Simulation summary

We ran r²SCAN on Ac2N2Te (C2/c) and found that its calculated direct gap Eg,dir with spin-orbit coupling included is 1.29 eV.

We ran r2SCAN+rVV10 on actinium oxide iodide (AcOI) (P4/nmm) and found that its calculated direct gap Eg,dir with spin-orbit coupling included is 3.89 eV.

We ran r²SCAN on strontium hafnium oxide (SrHfO3) (R-3c) and found that its calculated direct gap Eg,dir with spin-orbit coupling included is 4.62 eV. In the lab, SrHfO3 (Pnma) shows a band gap of 6.1 eV (film, spectroscopic ellipsometry).

When C8H8I2 (P21/c) is calculated with r2SCAN+rVV10, the calculated direct gap Eg,dir with spin-orbit coupling included is 2.72 eV.

We ran r²SCAN on BiMg2VO6 (Cmcm) and found that its calculated direct gap Eg,dir with spin-orbit coupling included is 3.45 eV.

We ran r2SCAN+rVV10 on SrYAgTe3 (P21/m) and found that its calculated direct gap Eg,dir with spin-orbit coupling included is 0.80 eV.

We ran r²SCAN on Pt3V2S8 (Pbam) and found that its calculated direct gap Eg,dir with spin-orbit coupling included is 0.57 eV.

We ran r2SCAN+rVV10 on SrCaZnSbAs (Cmc21) and found that its calculated direct gap Eg,dir with spin-orbit coupling included is 0.91 eV.

When Ba3Hf2ZrO9 (P-3m1) is calculated with r²SCAN, the calculated direct gap Eg,dir with spin-orbit coupling included is 4.05 eV.

When Ca4AsNTe (Cmcm) is calculated with r2SCAN+rVV10, the calculated direct gap Eg,dir with spin-orbit coupling included is 1.29 eV.

We ran r2SCAN+rVV10 on KAuHfTe3 (P21/m) and found that its calculated direct gap Eg,dir with spin-orbit coupling included is 0.22 eV.

When (NO2)TaF6 (Cmmm) is calculated with r2SCAN+rVV10, the calculated direct gap Eg,dir with spin-orbit coupling included is 4.40 eV.

We ran r²SCAN on Ra3Si6O12N2 (P-3) and found that its calculated direct gap Eg,dir with spin-orbit coupling included is 5.34 eV.

We ran r2SCAN+rVV10 on Sr4SnS5 (I4) and found that its calculated direct gap Eg,dir with spin-orbit coupling included is 2.44 eV.

We ran r2SCAN+rVV10 on scandium sesquitelluride (Sc2Te3) (P21/m) and found that its calculated direct gap Eg,dir with spin-orbit coupling included is 0.33 eV.

When Tl2Pb3ZrSe6 (C2/m) is calculated with r2SCAN+rVV10, the calculated direct gap Eg,dir with spin-orbit coupling included is 0.88 eV.

When HPC-bismuth trioxide is calculated with r²SCAN, the calculated direct gap Eg,dir with spin-orbit coupling included is 2.03 eV. Experiment gives Bi2O3 (β, tetragonal, P-421c) a band gap of 2.58 eV.

When Ba2SbO2SI (P21/m) is calculated with r2SCAN+rVV10, the calculated direct gap Eg,dir with spin-orbit coupling included is 3.02 eV.

We ran r2SCAN+rVV10 on α-Bi4(P2Se6)3 and found that its calculated direct gap Eg,dir with spin-orbit coupling included is 1.17 eV.

We ran r²SCAN on ordered GeTe0.5Se0.5 (R-3m) and found that its calculated direct gap Eg,dir with spin-orbit coupling included is 0.17 eV.

We ran r²SCAN on Li5SbS (P4/mmm) and found that its calculated direct gap Eg,dir with spin-orbit coupling included is 1.60 eV.

When CaPdTeO6 (P-31c) is calculated with r²SCAN, the calculated direct gap Eg,dir with spin-orbit coupling included is 2.24 eV.

We ran r2SCAN+rVV10 on K2Cu2ThTe4 (C2/m) and found that its calculated direct gap Eg,dir with spin-orbit coupling included is 0.52 eV.

When Tl3AgF6 (C2/m) is calculated with r²SCAN, the calculated direct gap Eg,dir with spin-orbit coupling included is 2.19 eV.

We ran r2SCAN+rVV10 on KSn(C2O4)F (P21/c) and found that its calculated direct gap Eg,dir with spin-orbit coupling included is 2.92 eV.

We ran r²SCAN on TlIn5S7 (P21/m) and found that its calculated direct gap Eg,dir with spin-orbit coupling included is 0.95 eV.

When KPbPS4 (Pnma) is calculated with r2SCAN+rVV10, the calculated direct gap Eg,dir with spin-orbit coupling included is 2.51 eV.